hybrid DFT (HSE06) run on Yb2C3N6 [R-3c] finished: calculated minimum vertical gap between the valence and conduction bands = 3.32 eV
hybrid DFT (HSE06) run on AlCa3Sb3 [Pnma] finished: calculated minimum vertical gap between the valence and conduction bands = 0.81 eV, calculated band gap with SOC = 0.60 eV [measured: band gap 0.65 eV]
DFT (r2SCAN) run on black dioptase (CuSiO3) finished: calculated minimum vertical gap between the valence and conduction bands = 1.84 eV [measured: band gap 3.52 eV (dehydrated dioptase, powder, 300 K, UV-VIS reflectance)]
hybrid DFT (HSE06) run on inverse spinel SnMg2O4 [Imma] finished: calculated minimum vertical gap between the valence and conduction bands = 4.52 eV, calculated band gap with SOC = 4.52 eV